Simulation summary

Ti₂PtAl [P3m1, trigonal] by r²SCAN+SOC -> atomic volume 16.0 Å3/atom
CsNbW₂O₉ [Cmm2, orthorhombic] by hybrid DFT (HSE06) -> high-frequency dielectric constant 4.49, lowest optical phonon frequency ω_opt(Γ) -84 cm-1, max. Gamma-point phonon frequency (incl. LO/TO splitting) 991 cm-1
CsGdS2 [R-3m] by DFT (r2SCAN) -> atomic volume 29.9 Å3/atom; vs lab value: volume 29.41 Å³/atom (293 K, diffraction)
B2 YZn, under biaxial strain of +1% in the (001) plane by AM05 -> atomic volume 22.1 Å3/atom; vs lab value: unstrained YZn (Pm-3m): volume 22.90 Å³/atom (diffraction)
hexagonal Sb₂Te [P3̄m1, trigonal] by DFT (PBE) -> magnetic moment per atom 0.00 μ_B/atom
ordered Mg₀.₅Zn₀.₅O [P3m1, trigonal] by DFT (PBEsol) -> atomic volume 11.8 Å3/atom
Ba₄H₄ICl₃ [P4mm, tetragonal] by r²SCAN, of the electrons alone, at long wavelengths -> optical anisotropy Δn 0.025, real part of the refractive index 1.892
Li₂InSn [F4̄3m, cubic] by DFT (PBE) -> E_f -0.20 eV/atom
Ga₄P₃N [P4̄3m, cubic] by PET-OMAD-S (machine-learned potential) -> vL (polycrystal) 6.103 km s⁻¹, transverse elastic wave velocity in the polycrystal 3.499 km s⁻¹, Debye characteristic temperature from elastic data 444.9 K
TaV [Pm-3m] by DFT (r2SCAN) -> atomic volume 15.9 Å3/atom
LiInS₂ [R3̄m, rhombohedral] by DFT (r2SCAN) -> D_calc 4.10 g/cc, decomposition energy ΔEd (compound minus competing phases) 39 meV per atom, cohesive energy per atom 3.57 eV/atom; vs lab value: LiInS2 (orthorhombic, Pna21): density 3.54 g/cm³
zinc blende GaAs by a calculation of effective masses (r²SCAN on HSE06's structure, without spin-orbit coupling) -> smallest principal effective mass of holes 0.36 m_0, largest principal effective mass of holes 0.36 m_0, density of states effective mass of holes mdh 1.24 m_0, separation ΔE between the top valence band and the next lower band at the hole band edge 0.00 eV, smallest energy separation to the next band among states near the valence band maximum 0.00 eV; vs lab value: hole mass 0.5 m_e (298 K)
ZnGa2P4 [P21], temperature: 300, bands: hse06, carriers: holes, doping: 19 by AMSET (r²SCAN's bands fitted to HSE06's, with spin-orbit coupling) -> thermoelectric power from AMSET for 10¹⁹ holes/cm³ at 300 K 353 μV/K
Na₃SbO₄ [P2/c, monoclinic] by r²SCAN+rVV10 -> D_calc 4.42 g/cc, decomposition energy ΔEd (compound minus competing phases) -104 meV per atom, cohesive energy per atom 4.07 eV/atom
CuGaCl₄ [P4̄2c, tetragonal] by DFT (PBE) -> atomic volume 27.3 Å3/atom; vs lab value: volume 24.90 Å³/atom (288 K, diffraction)
YCo₃Pt₂ [P6/mmm, hexagonal] by DFT (r2SCAN) -> atomic volume 15.6 Å3/atom
HfNiGe [F4̄3m, cubic], under biaxial strain of -2.4% in the (001) plane by DFT (PBE) -> atomic volume 16.3 Å3/atom
Al4SbAs3 [I-42m] by PET-OMAD-S (machine-learned potential) -> min. optical phonon freq. at Γ (imag. as negative) 81.56 cm-1, mean phonon thermal conductivity κph at a temperature of 300 K 36.09 W/m-K, basal-plane (⊥ c) lattice thermal conductivity at T = 300 K 37.09 W/m-K, lattice thermal conductivity in the c direction at 300 K 34.09 W/m-K, directionally averaged lattice thermal conductivity at 300 K without isotope scattering 36.48 W/m-K
Ta2TiC3 [P-3m1] by DFT (PBEsol) -> E_f -0.80 eV/atom
GdFeC₂ [Amm2, orthorhombic] by PBEsol+DMFT at 600 K with a fixed double counting -> DMFT magnetic-ion character of the band-edge states (lesser of the two edge values, 0 if there is no gap or a broad band defines it) 0.0 %
Hf₃Ge₂ [P4/mbm, tetragonal] by DFT (r2SCAN) -> r2SCAN superconducting gap anisotropy on the Fermi surface 93 %, intrinsic coherence length ξ0 402 nm, clean-limit London penetration depth (r2SCAN) 70 nm, electron–phonon coupling constant times mean square phonon energy in r2SCAN 145 meV², logarithmic average phonon frequency ω_log in r2SCAN 14.3 meV
L21 Mn₂CrAl, double counting: fixed, kelvin: 600 by PBEsol+DMFT at 600 K with a fixed double counting -> DMFT magnetic-ion character of the band-edge states (lesser of the two edge values, 0 if there is no gap or a broad band defines it) 0.0 %
Cs2PbGeBr6 [P21/m] by r²SCAN+rVV10 -> atomic volume 37.1 Å3/atom
CsCl-type FeRh by DFT (r2SCAN) -> D_calc 9.84 g/cc, decomposition energy ΔEd (compound minus competing phases) -33 meV per atom, cohesive energy per atom 5.29 eV/atom, density of states at the Fermi energy 0.86 per eV per atom